[LDA] zirconium(IV) sulfide (space group P6₃mc, hexagonal): computed bandgap energy = 0.8 eV; vs measured: ZrS2 (phase not stated): band gap 1.68 eV (indirect)
[r2SCANh+SOC] LuSb₂O₄Cl (space group P4/mmm, tetragonal): computed bandgap energy = 1.8 eV
[DD-RSH-CAM with spin-orbit coupling] Cd₂Si₂As₃P (space group C2, monoclinic): computed bandgap energy = 1.7 eV
[HSE06+D3] sulfur(IV) oxide (space group Aea2, orthorhombic), at 2 GPa: computed bandgap energy = 4.1 eV
[HSEsol] InZnCe (space group P6₃/mmc, hexagonal), +2.25% biaxial strain in the (11-20) plane, other dimensions held: computed bandgap energy = 0.0 eV
[r2SCAN] BaNiTe2 (space group Cmcm): computed bandgap energy = 0.0 eV
[DD-r2SCANH with spin-orbit coupling] Li2LuSiN3 (space group C2/m): computed bandgap energy = 4.5 eV
[HSE06] Zn₃Mg₂S₅ (space group I4̄m2, tetragonal): computed bandgap energy = 3.7 eV
[r2SCAN] Ho₄CaN₄ (space group P2/m, monoclinic) (remark: 4f levels left out): computed bandgap energy = 0.0 eV
[r2SCAN+U] Na2VCl6 (space group P21/c): computed bandgap energy = 1.1 eV
[HSE06] IrTiInO₆ (space group P4₂nm, tetragonal): computed bandgap energy = 1.5 eV
[HSE06] C11H12N4O8Zn2 (space group P-1): computed bandgap energy = 3.2 eV
[HSE06] C₁₃H₁₉NO₇ (space group P2₁, monoclinic): computed bandgap energy = 4.7 eV
[r2SCAN-L] Al₃Ag₂Sc (space group P6/mmm, hexagonal): computed bandgap energy = 0.0 eV
[HSE06] TiSc₃Ag₃Se₈ (space group R3̄m, rhombohedral): computed bandgap energy = 1.2 eV
[r2SCAN] LiPN2 (space group I-42d): computed bandgap energy = 4.3 eV
[r2SCAN+rVV10] Rb2HgZrCl6 (space group R-3): computed bandgap energy = 2.5 eV
[HSE06] C₁₇H₁₅NO₅ (space group P1̄, triclinic): computed bandgap energy = 3.4 eV
[HSE06] Mn₁₂Sr₂As₇ (space group P6̄, hexagonal): computed bandgap energy = 0.0 eV
[HSE06] ZrLaSbO₆ (space group P3̄1c, trigonal): computed bandgap energy = 5.4 eV
[HSE06] RuGaSr₂O₆ (space group C2/m, monoclinic): computed bandgap energy = 2.3 eV
[HSE06] GdSH (space group P4/nmm, tetragonal), at 6 GPa: computed bandgap energy = 0.0 eV
[HSE06] C11H19Cl2NO3RuS2 (space group P-1): computed bandgap energy = 2.2 eV
[r2SCAN+rVV10] C15H11BrN2O (space group P-1): computed bandgap energy = 3.1 eV
[r2SCAN] Zr6ZnBi2 (space group P-62m): computed bandgap energy = 0.0 eV
[HSE06] InTe₂Se (space group P2₁/m, monoclinic): computed bandgap energy = 0.0 eV
[HSE06] W₄Nb₄AuBi₉O₃₆ (space group Pm, monoclinic): computed bandgap energy = 2.1 eV
[r2SCAN+rVV10] HgCuCl₄ (space group P2₁/c, monoclinic): computed bandgap energy = 0.8 eV
[HSE06] ZnCd₂Se₃ (space group Cmc2₁, orthorhombic): computed bandgap energy = 1.8 eV; vs measured: ZnCd2Se3 (alloy, P63mc): band gap 1.99 eV (295 K, photoluminescence)
[HSE06] RuTaP (space group P6̄2m, hexagonal): computed bandgap energy = 0.0 eV
[HSE06] double perovskite MgLa₂GeO₆: computed bandgap energy = 6.1 eV
[HSE06] CsAlSe3 (space group Cc): computed bandgap energy = 2.9 eV